Computed values

compound, space group, system, theory, remark, result, measured
tetragonal CeRhIn5, No. 123, -, SCAN, -, length of lattice vector a 4.659 angstrom; lattice parameter c 7.490 angstrom, "a = 4.653, c = 7.538 Å (tetragonal HoCoGa5 type, single crystal, powder x-ray diffraction)"
monoclinic BaSrPd2Zn2, No. 12, -, DFT-PBEsol, -, length of lattice vector a 7.655 angstrom; b-axis length 4.390 angstrom; lattice parameter c 8.676 angstrom; ρ 6.476 g cm⁻³; avg. NN distance r_NN 2.805 angstrom; Sr–neighbour distance averaged over the 12 closest atoms 3.270 angstrom, -
CdBr2, -, "two-dimensional (2D) nanosheet, two layers, parallel, Br over a deeper Br", r2SCAN+D3(BJ), -, length of lattice vector a 3.987 angstrom; avg. NN distance r_NN 2.788 angstrom; height difference Δz between the highest and lowest atoms 9.488 angstrom; vertical separation of the two layer centers 6.338 angstrom, -
trigonal Cd6STe5, No. 156, "cadmium-site aluminum (site 4 of 6), 1 in 18", DFT (r2SCAN), -, length of lattice vector a 4.566 angstrom; lattice parameter c 22.29 angstrom; average distance from the dopant site to its 4 nearest neighbors 2.658 angstrom; relative change in volume per atom 0.067 %, -
tetragonal HfTa2N, No. 129, at 2 GPa, DFT (r2SCAN), -, length of lattice vector a 3.280 angstrom; lattice parameter c 11.13 angstrom; ρ 15.37 g cm⁻³; avg. NN distance r_NN 2.305 angstrom; smallest first-neighbour distance of nitrogen 2.127 angstrom; maximum distance from N to its first-shell neighbors 2.320 angstrom, -
beta-GaS, No. 194, "sulfur-site germanium, 1 in 16", r2SCAN+D3(BJ), -, length of lattice vector a 3.633 angstrom; lattice parameter c 15.04 angstrom; average distance from the dopant site to its 3 nearest neighbors 2.322 angstrom; relative change in volume per atom -0.102 %, -
A15 Zr3Au, Pm-3n, -, r2SCAN0, -, length of lattice vector a 5.498 angstrom, a = 5.486 Å (diffraction)
Sc4InS2, P21/m, -, DFT (r2SCAN), -, length of lattice vector a 3.687 angstrom; b-axis length 12.63 angstrom; lattice parameter c 6.457 angstrom, -
NbCrSi, P-62m, -, DFT-PBEsol, -, length of lattice vector a 6.584 angstrom; lattice parameter c 3.280 angstrom; ρ 6.998 g cm⁻³; avg. NN distance r_NN 2.459 angstrom; shortest nearest-neighbor distance 2.342 angstrom, "a = 6.597, c = 3.354 Å (Fe2P type), density = 6.6 g/cm³ (Fe2P type, direct density measurement)"
cubic Ca3MgN, No. 221, -, DFT (r2SCAN), -, length of lattice vector a 5.000 angstrom; ρ 2.106 g cm⁻³; avg. NN distance r_NN 2.707 angstrom; N–neighbour distance averaged over the 6 closest atoms 2.500 angstrom, -
monoclinic Cd5HgSe5Te, No. 8, -, DFT (r2SCAN), -, length of lattice vector a 16.24 angstrom; b-axis length 4.399 angstrom; lattice parameter c 10.46 angstrom, -
SnHgS2, P3m1, -, hybrid DFT (HSE06), -, length of lattice vector a 3.656 angstrom; lattice parameter c 10.54 angstrom; ρ 5.218 g cm⁻³; avg. NN distance r_NN 2.836 angstrom; smallest first-neighbour distance of tin 2.563 angstrom; maximum distance from Sn to its first-shell neighbors 2.563 angstrom, -
tetragonal Fe2PtNiN, No. 123, at 5 GPa, DFT-PBEsol, -, length of lattice vector a 3.769 angstrom; lattice parameter c 3.761 angstrom; ρ 11.80 g cm⁻³; avg. NN distance r_NN 2.038 angstrom; smallest first-neighbour distance of nitrogen 1.880 angstrom; maximum distance from N to its first-shell neighbors 1.884 angstrom, -
cubic FeRhPdZn, No. 216, -, DFT-PBEsol, -, length of lattice vector a 5.971 angstrom, -
rhombohedral LiCa3OsO6, No. 167, -, B3LYP, -, length of lattice vector a 9.373 angstrom; lattice parameter c 10.816 angstrom, "a = 9.274, c = 10.78 Å (290 K, diffraction)"
tetragonal Pb4Ga4GeS12, No. 114, -, r2SCAN+D3, -, length of lattice vector a 12.674 angstrom; lattice parameter c 6.118 angstrom, "a = 12.673, c = 6.128 Å (tetragonal)"
hexagonal Zr5FeSb3, No. 193, "iron-site manganese, 1 in 4", DFT-PBEsol, -, length of lattice vector a 8.551 angstrom; lattice parameter c 5.721 angstrom; average distance from the dopant site to its 8 nearest neighbors 2.659 angstrom; relative change in volume per atom 0.118 %, -
orthorhombic Ca4TeSF4, No. 65, -, DFT (r2SCAN), -, length of lattice vector a 5.432 angstrom; b-axis length 12.32 angstrom; lattice parameter c 5.434 angstrom; ρ 3.616 g cm⁻³; avg. NN distance r_NN 2.509 angstrom; smallest first-neighbour distance of calcium 2.325 angstrom, -
monoclinic YAsO, No. 8, "oxygen-site fluorine, 1 in 10", DFT-PBEsol, -, length of lattice vector a 5.532 angstrom; b-axis length 13.97 angstrom; lattice parameter c 3.912 angstrom; average distance from the dopant site to its 4 nearest neighbors 2.360 angstrom; relative change in volume per atom -0.703 %, -
Laves phase CsBi2, Fd-3m, -, BEEF-vdW, -, length of lattice vector a 9.951 angstrom, a = 9.746 Å (C15)
orthorhombic CdTiO3, No. 62, -, DFT (r2SCAN), -, length of lattice vector a 5.439 angstrom; b-axis length 7.641 angstrom; lattice parameter c 5.322 angstrom; ρ 6.255 g cm⁻³; avg. NN distance r_NN 2.028 angstrom, "a = 5.422, b = 7.619, c = 5.307 Å (300 K, high-resolution neutron powder diffraction, on the paper's own axes), density = 6.5 g/cm³ (orthorhombic, 298 K)"
monoclinic LiN3, No. 12, -, DFT (r2SCAN), -, length of lattice vector a 5.516 angstrom; b-axis length 3.269 angstrom; lattice parameter c 4.835 angstrom; ρ 1.928 g cm⁻³; avg. NN distance r_NN 1.425 angstrom; Li–neighbour distance averaged over the 6 closest atoms 2.223 angstrom, "a = 5.627, b = 3.319, c = 4.979 Å (on the paper's own axes), density = 1.83 g/cm³ (monoclinic)"
orthorhombic Y7Pd2Se2, No. 44, -, DFT (r2SCAN), -, length of lattice vector a 3.905 angstrom; b-axis length 15.33 angstrom; lattice parameter c 9.456 angstrom; ρ 5.827 g cm⁻³; avg. NN distance r_NN 2.925 angstrom; shortest nearest-neighbor distance 2.841 angstrom, -
orthorhombic RbFe2F5, No. 74, -, PBE+U, -, length of lattice vector a 6.447 angstrom; b-axis length 7.549 angstrom; lattice parameter c 10.99 angstrom, -
tetragonal Mn3Rh, No. 115, -, DFT-PBEsol, -, length of lattice vector a 3.599 angstrom; ρ 9.420 g cm⁻³; avg. NN distance r_NN 2.530 angstrom, -
orthorhombic InSn, No. 70, -, DFT-PBEsol, "doubtful: the k-mesh, or the interpolation on it, may be too coarse", length of lattice vector a 6.909 angstrom; b-axis length 6.911 angstrom; lattice parameter c 8.746 angstrom, -
orthorhombic Ru3Ga2B2, No. 65, +2.4% uniaxial strain along [001], DFT (r2SCAN), -, length of lattice vector a 3.021 angstrom; b-axis length 17.67 angstrom; lattice parameter c 2.985 angstrom; ρ 9.675 g cm⁻³; avg. NN distance r_NN 2.246 angstrom; smallest first-neighbour distance of ruthenium 2.276 angstrom, -
tetragonal CuSbAs2, No. 122, "antimony-site bismuth, 1 in 8", DFT (r2SCAN), -, length of lattice vector a 5.776 angstrom; lattice parameter c 11.69 angstrom; average distance from the dopant site to its 4 nearest neighbors 2.761 angstrom; relative change in volume per atom 0.668 %, -
monoclinic In4(P2S6)3, No. 14, -, r2SCAN+rVV10, -, length of lattice vector a 6.854 angstrom; b-axis length 10.537 angstrom; lattice parameter c 18.248 angstrom; unit-cell angle β 107.34 deg, -
monoclinic SnSi2, No. 10, -, DFT (r2SCAN), -, length of lattice vector a 7.135 angstrom; b-axis length 4.119 angstrom; lattice parameter c 10.06 angstrom; ρ 3.929 g cm⁻³; avg. NN distance r_NN 2.442 angstrom; lattice angle β of the conventional cell 90.73 deg, -
rutile ZnF2, -, -, optB88-vdW, -, length of lattice vector a 4.747 angstrom; lattice parameter c 3.167 angstrom, "a = 4.72, c = 3.14 Å (rutile)"
cubic MgPtZn, No. 216, -, DFT (r2SCAN), -, length of lattice vector a 6.046 angstrom; ρ 8.558 g cm⁻³; avg. NN distance r_NN 2.618 angstrom; Zn–neighbour distance averaged over the 4 closest atoms 2.618 angstrom, -